Pt2Si (I4/mmm), +1% biaxial strain in the (001) plane by r2SCAN → room-temperature resistivity 4.7 μΩ cm; vs experimental value: Pt2Si (I4/mmm): resistivity = 35.2 μΩ cm (film, 295 K, four-point probe)
LaIr$_{3}$Ga$_{2}$ (#191) by PBEsol → room-temperature resistivity 34.3 μΩ cm
TiRhAl$_{2}$ (#123) by PBEsol → room-temperature resistivity 24.1 μΩ cm
ZrGe (#63) by PBEsol → room-temperature resistivity 20.4 μΩ cm; vs experimental value: ZrGe (Pnma): resistivity = 61.8 μΩ cm (298 K)